First-principles data

SmErS$_{2}$Br$_{2}$ (Pmm2) by HSE06 (remark: 4f levels left out) -> calculated band-gap energy 3.69 eV
K-Na-Tl-Bi compound KNaTlBi (F$\bar{4}$3m) by r²SCAN+rVV10 (remark: without spin-orbit coupling) -> calculated band-gap energy 0.64 eV
Po2 Rb1 Ti1 (C2/c, #15) by HSE06 -> calculated band-gap energy 1.68 eV
Sn5GeSe6 (C2/m) by HSE06 -> calculated band-gap energy 0.00 eV
barium yttrium zinc oxide Ba$_{2}$Y$_{2}$Zn$_{8}$O$_{13}$ (P1) by HSE06 -> calculated band-gap energy 3.26 eV
cesium aluminum tin germanide CsAlSn$_{4}$Ge (I$\bar{4}$m2) by HSE06 -> calculated band-gap energy 0.00 eV
cadmium mercury zinc selenide CdHg$_{2}$Zn$_{3}$Se$_{6}$ (P3m1) by HSE06 -> calculated band-gap energy 0.72 eV
rubidium yttrium plutonium selenide Rb$_{3}$Y$_{2}$PuSe$_{6}$ (C2/m) by HSE06 -> calculated band-gap energy 2.30 eV
copper scandium gallium oxide Cu$_{2}$ScGaO$_{4}$ (P$\bar{3}$m1) by HSE06 -> calculated band-gap energy 2.52 eV
CdGeAs$_{2}$ (Amm2), keeping the CdSiAs$_{2}$ lattice by r²SCAN -> calculated band-gap energy 0.00 eV [experiment: unstrained CdGeAs2 (I-42d): band gap = 0.56 eV (295 K, infrared transmission)]
lanthanum copper arsenide La$_{3}$Cu$_{3}$As$_{4}$ (I$\bar{4}$3d) by HSE06 -> calculated band-gap energy 0.91 eV
ordered ScSb$_{0.2}$P$_{0.8}$ (Immm), keeping the Y$_{5}$SbP$_{4}$ lattice by HSE06 -> calculated band-gap energy 0.00 eV
GeMoO$_{2}$ (R$\bar{3}$m) by HSE06 -> calculated band-gap energy 0.00 eV
Mg-Y-Au-Ga compound MgYAuGa (F$\bar{4}$3m), +1% uniaxial deformation along [110] by r²SCAN+SOC -> calculated band-gap energy 0.00 eV
Nb-Mn compound Nb$_{5}$Mn (Cmmm) by HSE12+SOC (remark: doubtful: it relaxed to a cell whose proportions differ from the given one's by over 8%) -> calculated band-gap energy 0.00 eV
YSb$_{3}$Se$_{6}$ (P2$_{1}$/m) by r²SCAN+rVV10 -> calculated band-gap energy 0.97 eV
potassium copper oxide K$_{7}$Cu$_{3}$O$_{8}$ (P$\bar{1}$) by r²SCAN -> calculated band-gap energy 1.36 eV
ThCuPO (P4/nmm) by HSE06 -> calculated band-gap energy 0.00 eV
La-Ni-Cu compound LaNi$_{3}$Cu$_{2}$ (P6/mmm), +1.2% equibiaxial strain in (0001) by r²SCAN -> calculated band-gap energy 0.00 eV [experiment: unstrained LaNi3Cu2 (Haucke compound, P6/mmm): band gap = 0 eV (a metal, no gap)]
lanthanum silver titanium oxide LaAg$_{3}$Ti$_{4}$O$_{12}$ (Im$\bar{3}$) by r²SCAN -> calculated band-gap energy 0.00 eV
PdSnIrSbS2 (Pca21) by HSE06 -> calculated band-gap energy 0.87 eV
SrLaMgSbO6 (Pc) by HSE06 -> calculated band-gap energy 5.45 eV
C$_{8}$H$_{9}$NOSe (P$\bar{1}$), 1.5 GPa by r²SCAN+D3(BJ) -> calculated band-gap energy 3.21 eV
Zr-Ir-Bi compound ZrIrBi (F$\bar{4}$3m) by HSE06 -> calculated band-gap energy 0.91 eV
chromium zirconium titanium sulfide CrZrTi$_{2}$S$_{6}$ (R3) by HSE06 -> calculated band-gap energy 0.24 eV
scandium indium nitride Sc$_{2}$InN$_{3}$ (P$\bar{3}$m1), +1% strain along the [0001] axis, no transverse cell relaxation by evGW0@PBEsol -> calculated band-gap energy 2.23 eV
cesium mercury chloride Cs$_{4}$Hg$_{3}$Cl$_{10}$ (I4/mmm) by HSE06 -> calculated band-gap energy 1.05 eV
CaSi$_{2}$B$_{2}$O$_{8}$ (Pnma) by HSE06+D3 -> calculated band-gap energy 7.78 eV
barium uranium titanium oxide BaUTiO$_{6}$ (P2$_{1}$/c) by HSE06 -> calculated band-gap energy 3.87 eV
LiP$_{4}$N$_{7}$ (C2/c) by HSE06 -> calculated band-gap energy 5.22 eV